Computed values

Ta2O5 (C2/m, no. 12), (100) biaxial strain, ε = +1%
functional: DFT-HSE06
calculated minimum direct band gap: 4.336 eV
expt.: unstrained Ta2O5 (Amm2): band gap 4.0 eV (powder, diffuse reflectance)